{"compound": "B2Al4P5As", "space_group": "P3m1", "system": "-0.75% biaxial strain in the (0001) plane", "method": "hybrid DFT (HSE06)", "lowest optical-branch frequency at the BZ center (negative for an imaginary mode) [1/cm]": 61.37}
{"compound": "In (101)–CuAl2-structured Ta2B (101) interface", "method": "r2SCAN+rVV10", "work of interfacial separation per unit area [J/m^2]": 2.86, "work of adhesion (lesser of the work of separation and twice the metal surface energy) [J/m^2]": 1.03, "Young's contact angle [deg]": 0, "interfacial separation [Å]": 1.85}
{"compound": "Ca2Cu5Ga4", "space_group": "Fmmm, no. 69", "method": "DFT (r2SCAN)", "per-atom electron population of the occupied Cu(3d) states": 9.7, "occupied Cu 3d band center relative to the Fermi level [eV]": -3.39, "per-atom electron population of the occupied Ga(4s) states": 1.4, "occupied Ga 4s band center relative to the Fermi level [eV]": -6.66, "per-atom electron population of the occupied Ga(4p) states": 2.8, "occupied Ga 4p band center relative to the Fermi level [eV]": -3.03}
{"compound": "Ga4SnS7", "space_group": "Pc, no. 7", "method": "r2SCAN+D3", "volume [Å3/atom]": 22.9, "experiment": "volume = 22.91 Å³/atom (293 K, diffraction)"}
{"compound": "BaSr2Zn2Si2", "space_group": "R-3m", "method": "r2SCAN+rVV10", "per-atom electron population of the occupied Ba(5p) states": 6.0, "occupied Ba 5p band center relative to the Fermi level [eV]": -13.72, "per-atom electron population of the occupied Zn(3d) states": 10, "occupied Zn 3d band center relative to the Fermi level [eV]": -7.51, "per-atom electron population of the occupied Si(3p) states": 4.2, "occupied Si 3p band center relative to the Fermi level [eV]": -2.06}
{"compound": "MnIr3Al2", "space_group": "P4/mmm, no. 123", "method": "DFT (r2SCAN)", "mean imaginary part of the interband dielectric function from 800 to 2500 nm": 22}
{"compound": "Cs2TlScBr6", "space_group": "R-3, no. 148", "method": "r2SCAN+rVV10", "electron effective mass in the ab plane [m_0]": 2.9, "effective electron mass in the c direction [m_0]": 4.4}
{"compound": "In2CrGeSe6", "space_group": "C2/c", "method": "r2SCAN+rVV10", "average In Bader charge [e]": 1.14, "average Cr Bader charge [e]": 1.27, "average Ge Bader charge [e]": 0.90, "average Se Bader charge [e]": -0.74}
{"compound": "Sr2PtSi3", "space_group": "P6/mmm, no. 191", "method": "DFT (r2SCAN)", "volume [Å3/atom]": 23.0}
{"compound": "non-crystalline Ni2Pd2P", "method": "DFT (r2SCAN)", "remark": "a learned potential made the glass; not converged", "S(300 K) [μV/K]": 1.4}
{"compound": "Ga2Te2S", "space_group": "Cc, no. 9", "method": "r2SCAN+rVV10", "average on-site force constant of Ga [N/m]": 139, "average on-site force constant of Te [N/m]": 113, "average on-site force constant of S [N/m]": 130}
{"compound": "AgCu2Al2", "space_group": "Cm, no. 8", "method": "DFT (PBEsol)", "lowest optical-branch frequency at the BZ center (negative for an imaginary mode) [1/cm]": 122.8, "λ_e-ph": 0.316, "electronic mean free path at room temperature [nm]": 18.40}